DFT results

* KPb2MoF8 (P2/m): r2SCAN+U Mo 4d PDOS per atom integrated over occupied states 3.8, occupied Mo 4d band centre relative to the VBM -2.19 eV, F 2p PDOS per atom integrated over occupied states 5.6, occupied F 2p band centre relative to the VBM -3.79 eV
* Rh(001) in contact with orthorhombic perovskite-type LaGaO₃(120): r2SCAN+rVV10 (remark: this method failed a lab check: a work of adhesion's change between two substrates) work of interfacial separation per unit area 1.79 J/m^2, metal–substrate work of adhesion Wa (not exceeding 2σ_metal) 1.79 J/m^2, contact angle 115 degrees
* Ni3TeO6-type WFeMn₂O₆, neutral point defect Cuᵢ, 40-atom host supercell: DFT-HSE06 cell spin magnetic moment 15 μ_B, maximum local spin moment 4.289 μ_B
* Ce4ON3 (Cmmm): DFT-r2SCAN N 2p PDOS per atom integrated over occupied states 3.9, occupied N 2p band center relative to the Fermi level -2.99 eV
* Pd2CuGa (Fm-3m): DFT-r2SCAN plasma frequency ωp 7.17 eV, root-mean-square Fermi velocity 8.24 ×10⁵ m/s, product of electrical resistivity ρ and carrier mean free path λ 8.17 ×10⁻¹⁶ Ω m²
* NbAsO4 (P-1): DFT-r2SCAN pressure coefficient of the band gap dE_g/dP 1.1 meV/GPa, theoretical V(dE_g/dV) -0.05 eV, theoretical hydrostatic deformation potential of the lowest direct gap (dE/d ln V) -0.05 eV, bulk modulus 41.4 GPa
* Bi2CdO4 (R-3m): r2SCAN+rVV10 mass per unit volume 7.92 g/cc, decomposition energy (negative if stable) 168 meV atom⁻¹, E_coh per atom 3.71 eV atom⁻¹
* SrSn3Se4 (Cmmm), (201) surface, ending in SrSn3Se4 over SrSn3Se4: r2SCAN+rVV10 displacement of surface strontium atoms away from the middle of the slab -0.05 Å
* PuK₂Se₃ (No. 12): r2SCAN+rVV10 Pu-site μ_spin magnitude (incl. SOC) 4.01 μ_B
* Mg5Se4S (Immm), at 300 K: DFT-r2SCAN lattice thermal conductivity (kL) 5.7 W/(m K), lattice thermal conductivity without isotope scattering 5.8 W/(m K), lattice thermal conductivity κL for 100 nm grains 2.9 W/(m K), lattice contribution to the thermal diffusivity 2.9 mm²/s, volumetric specific heat at constant volume 1.95 MJ/(m³ K), heat-capacity-weighted mean anharmonic linewidth relative to frequency (%) 3.3
* IrAl₈In₆TlO₂₄ (No. 10): r2SCANh formation enthalpy -2.41 eV atom⁻¹
* SmK₃As₂S₈ (No. 15): DFT (LDA) atomic volume 25.3 Å^3/atom [measured: volume = 27.49 Å³/atom (220 K, diffraction)]
* In₃Pd₄Y (No. 123): DFT-r2SCAN Im ε_inter at ħω = 3 eV 9.0, Im ε_inter at ħω = 5 eV 6.0
* h-BN (No. 194), (Hᵢ + Hᵢ) complex: DFT-r2SCAN (remark: H_i–H_i(+2) is lower with its parts further apart) metastable trap level Et − Ev (+2/+1) 1.32 eV
* RuOF3 (P212121): DFT-r2SCAN Ru 4d PDOS per atom integrated over occupied states 5.4, occupied Ru 4d band centre relative to the VBM -4.70 eV, O 2p PDOS per atom integrated over occupied states 4.6, occupied O 2p band centre relative to the VBM -4.39 eV, F 2p PDOS per atom integrated over occupied states 5.5, occupied F 2p band centre relative to the VBM -4.04 eV
* AuNb₂C (No. 194): PBEsol+DMFT largest screened d-shell local moment in the paramagnetic phase 0.075 μ_B, largest instantaneous d-shell moment m_inst 1.695 μ_B, quasiparticle mass enhancement 1.073